We ran HSE06 hybrid DFT on a Cr atom occupying an Al lattice site (Cr(Al)) in brownmillerite-type C2A (site 4a at 0 0 0.49) and found that its zero-phonon energy for hole capture at a centre of charge -1 is 4.24 eV, its d_FC (hole capture, initial charge state -1) is 1.80 eV, its average phonon energy ⟨ħω⟩ for hole trapping at a defect of charge -1 is 60 meV, its Huang–Rhys factor S (lower bound, hole capture, q = -1) is 30.0, its classical energy barrier for hole capture by multiphonon emission at charge -1 is 0.83 eV and its photoluminescence peak energy for radiative recombination of a valence-band hole with the defect in charge state -1 is 2.44 eV.

We ran HSE06 hybrid DFT on interstitial Li (Li(i)) in palladium(II) iodate (space group No. 61) (remark: further charges may be stable) and found that its (+1/0) defect level above the top of the valence band is 2.13 eV and its (+1/0) defect level below the bottom of the conduction band is 0.73 eV.

When CaH4Se2Br2 (space group No. 12) is calculated with HSE06+BSE, the binding energy of the first direct exciton is 1.165 eV, the first bright exciton energy E_X is 3.602 eV and the RI at 589 nm (incl. excitons) is 1.932.

When ZnCd2O3 (space group No. 9) is calculated with DFT (PBEsol), the wavenumber of the lowest-lying optical phonon at the Brillouin zone centre (negative if imaginary) is 51.01 1/cm.

When IrCrSe4 (space group No. 14) is calculated with r2SCAN meta-GGA, the formation energy from the elements is -0.44 eV per atom.

When Zn3Ir2RhY3 (space group No. 189) is calculated with r2SCAN meta-GGA, the partial DOS of Y 4d states at E_F per eV and Y atom is 0.50, the partial DOS of Rh 4d states at E_F per eV and Rh atom is 0.25, the partial DOS of Ir 5d states at E_F per eV and Ir atom is 0.33 and the partial DOS of Zn 3d states at E_F per eV and Zn atom is 0.009.

When a random alloy of WxMo1−xS2 (x = 0.738) (space group No. 194) is calculated with HSE06 hybrid DFT, the computed E_g (with SOC) is 1.51 eV, the lowest direct bandgap E_g^dir at the computed k-points is 2.27 eV and the computed band gap bowing parameter is 0.04 eV.

We ran r2SCAN meta-GGA on In2Ba3O5F2 (space group No. 139) and found that its position of the strongest Raman peak is 121 1/cm, its percent area of the most intense Raman band is 44, its scattering efficiency of the strongest Raman line is 81 ×10⁻⁹ per cm per sr, its spectrally integrated Raman efficiency (all bands) is 180 ×10⁻⁹ per cm per sr and its isotropic average of the electronic dielectric tensor is 3.59.

When a Zr atom occupying a Sm lattice site (Zr(Sm)) in Al3SmPb2O8 (space group No. 224) is calculated with DD-RSH-CAM (remark: further charges may be stable; The perfect crystal gains by a distortion that a defect or a carrier set off in another calculation, so it is probably unstable at 0 K, and these numbers are for the undistorted form; 4f levels left out), the (+1/0) defect level above the top of the valence band is 4.70 eV, the (+1/0) defect level below the bottom of the conduction band is 0.55 eV, the (0/−1) defect level above the top of the valence band is 4.80 eV and the (0/−1) defect level below the bottom of the conduction band is 0.46 eV.

We ran r2SCAN meta-GGA on LiSr3Be3B3O9F4 (space group No. 160) (at 300 K) and found that its ω at 50% κ_ph accumulation (100 nm grains) is 69 1/cm and its ω at 90% κ_ph accumulation (100 nm grains) is 361 1/cm.

When K3Sb4O13B (space group No. 2) is calculated with r2SCAN meta-GGA, the formation energy from the elements is -1.85 eV per atom.

When SrGaAtO6 (space group P-31c) is calculated with r2SCAN meta-GGA, the electron density-of-states effective mass is 0.68 mₑ, the effective density of states in the conduction band at room temperature is 1.4e+19 per cm³, the energy separation to the next conduction band is 0.24 eV, the m_h* is 8.0 mₑ, the hole density-of-states effective mass is 18 mₑ and the effective density of states at the valence band edge at room temperature is 1.9e+21 per cm³.

When PdGeTe3 (space group No. 12) is calculated with r2SCAN+rVV10, the computed minimum vertical band gap in the presence of SOC is 0.37 eV.

We ran r2SCAN meta-GGA on Ra2YBiO6 (space group Fm-3m) and found that its bulk modulus is 125 GPa.

We ran r2SCAN + SOC on electrons in Cd7MgTe8 (space group No. 216) and found that its maximum S²σ/τ at room temperature is 1.3 ×10¹⁰ W/(m K² s), its maximum S²σ/τ at 600 K is 3.4 ×10¹⁰ W/(m K² s) and its maximum S²σ/τ at 900 K is 6.2 ×10¹⁰ W/(m K² s).

When GaIn3F6 (space group No. 225) is calculated with r2SCAN shifted to the HSE06 gap, the threshold energy for direct absorption of 10 per micrometer is 3.10 eV, the absorption coefficient at 589 nm from direct transitions is 0.00 per μm and the ideal solar cell efficiency η (thickness L = 0.5 μm, direct absorption) is 5.4 %.

When VSrSbO6 (space group No. 163) is calculated with HSE06 hybrid DFT, the computed bandgap energy is 3.24 eV.

When RuMoNb14 (space group No. 65) is calculated with r2SCAN meta-GGA, the partial DOS of Nb 4d states at E_F per eV and Nb atom is 0.94, the partial DOS of Mo 4d states at E_F per eV and Mo atom is 0.56 and the partial DOS of Ru 4d states at E_F per eV and Ru atom is 0.42.

When AlGaBaS4 (space group No. 125) is calculated with r2SCAN + SOC, the r2SCAN+SOC band gap is 3.15 eV.

When As on S's site in cinnabar (HgS) (space group P3221) is calculated with the study of a defect (r2SCAN+rVV10, against HSE06's band edges), the defect formation energy E_f (E_F at midgap, most favorable chemical potentials) is 0.76 eV.

We ran r2SCAN+rVV10 on SnPaLi2Cl8 (space group No. 2) and found that its magnitude of the spin contribution to the protactinium magnetic moment in the presence of SOC is 0.85 μB and its total spin moment M_spin with spin–orbit coupling (SOC) is 0.94 μB per formula unit.

When Co29Nb8Ta7Zr56 glass is calculated with r2SCAN meta-GGA (remark: a learned potential made the glass), the mass per unit volume is 7.894 g/cm^3, the ⟨CN⟩ is 12.477, the bond length averaged over all bonds is 2.988 Å and the formation energy relative to the pure elements is -0.009 eV per atom.

When Cu4Mg2SiGeS6Se2 (space group No. 8) (at 15 GPa) is calculated with r2SCAN meta-GGA, the orientationally averaged effective hole mass (harmonic average) is 0.591 mₑ.

When Fe2NbTa (space group No. 225) is calculated with r2SCAN meta-GGA, the electronic density of states at the Fermi level N(E_F) is 0.70 per eV per atom.

When HgZn6Se7 (space group R3m) is calculated with GW (G0W0 from r2SCAN), the computed lowest direct band-gap energy E_dir is 1.268 eV.

When Sn2PdNiO8 (space group No. 44) is calculated with TPSS (remark: doubtful: the average over energy may be far from the value at the Fermi level itself, and can even change the other way), the N(E) within ~0.4 eV of E_F is 0.315 states/eV per atom.

We ran r2SCAN with HSE06 band edges on interstitial H (H(i)) in gallium orthoniobate (space group No. 12) (in the growth that favours it most) (remark: further charges may be stable) and found that its E_f(q = +1, E_F = E_VBM) is -2.46 eV, its E_f(q = 0, E_F = E_VBM) is 1.80 eV and its E_f(q = -1, E_F = E_VBM) is 5.99 eV.

We ran r2SCAN meta-GGA on Al2Se5 (space group No. 87) and found that its a is 7.428 Å, its cell parameter along the c axis is 6.403 Å, its crystal density is 4.220 g/cm^3, its mean NN distance is 2.453 Å, its shortest bond length from Se to its first coordination sphere is 2.416 Å and its distance from Se to its farthest first-shell neighbor is 2.675 Å.

When the (012) Ge2SeS surface (space group No. 26) (top layer Se, then S and Ge, from the bulk band edges) is calculated with r2SCAN+rVV10, the surface ionization potential (IP) is 5.29 eV. In experiments on Ge2SeS (alloy, Pnma), the surface ionisation energy is 5.6 eV (XPS).

We ran HSE06 hybrid DFT on Hf3CaO7 (space group No. 166) and found that its computed bandgap energy is 4.74 eV.

When K2Y2TiS6 (space group C2/m) is calculated with r2SCAN + SOC, the valence-band spin-splitting energy is 0.00 meV, the valence-band linear Rashba/Dresselhaus spin-splitting coefficient is 0.00 eV Å, the spin-orbit-induced spin splitting in the conduction band is 0.00 meV and the conduction band spin splitting parameter α_c is 0.00 eV Å.

We ran r2SCAN meta-GGA on SnPd4Mn2Sb (space group No. 166) and found that its shear modulus is 26.5 GPa, its Young's modulus is 74.5 GPa, its Poisson ratio is 0.41, its crystal density is 9.77 g/cm^3, its bulk modulus (K) is 132 GPa and its universal anisotropy index (5G_V/G_R + K_V/K_R − 6) is 10.